Computed values

## CuSO4 (Pnma)
r²SCAN results
K0: 70 GPa

## La4AsSe3 (I4/mmm)
r2SCAN+rVV10 results
K0: 75 GPa

## Rb4Ti2NH2OF15 (P1)
r²SCAN results
K0: 18 GPa

## D8m Mo5Si3
r²SCAN results
K0: 256 GPa
experiment: bulk modulus = 242 GPa (single crystal, average of single-crystal elastic constants)

## Sm3ReO7 (Amm2)
r²SCAN results
K0: 133 GPa

## Na5Dy4Si4O16F (I-4)
r²SCAN results
K0: 119 GPa

## ZnAl2GeO6 (P-3m1), at the lattice parameters of ZnGa2GeO6
SevenNet-l3i5+D3(BJ) (machine-learned potential) results
K0: 66 GPa

## TiPd2Zn (I4/mmm)
r²SCAN results
K0: 173 GPa

## YRhH6 (R-3m)
GGA-PBEsol results
K0: 84 GPa

## MgCrRh4In2 (P4/mmm)
r²SCAN results
K0: 166 GPa

## LaCu6Ge2 (P4/mmm)
r²SCAN results
K0: 113 GPa

## TiVP (Pnma)
r²SCAN results
K0: 197 GPa

## SrCoHgGa2 (P4/mmm)
MACE-MPA-0 (machine-learned potential) results
K0: 65 GPa

## cubic CsPbCl3
r²SCAN results
K0: 25 GPa
experiment: bulk modulus = 20.5 GPa (cubic perovskite, 323 K, adiabatic, from single-crystal constants, pulse ultrasonic elastic constants)

## Bi2S6O21 (P-1)
r2SCAN+rVV10 results
K0: 37 GPa

## PtCuAl (C2/m)
r²SCAN results
K0: 182 GPa

## Ti2Ni2Sn (P42/mnm)
r²SCAN results
K0: 158 GPa

## Nd3Cu3Sb4 (I-43d)
r²SCAN results
K0: 79 GPa

## Ba5Ag (C2/m)
r²SCAN results
K0: 11 GPa

## Sr2YNbO6 (C2/m)
r²SCAN results
K0: 148 GPa

## RuZn3 (Pm-3m)
r²SCAN results
K0: 160 GPa

## Ba7Nb3O15 (P1)
r²SCAN results
K0: 77 GPa

## PtZr3S6Se2 (R-3m)
r²SCAN results
K0: 43 GPa

## alunite (KAl3(SO4)2(OH)6)
r2SCAN0 results
K0: 66 GPa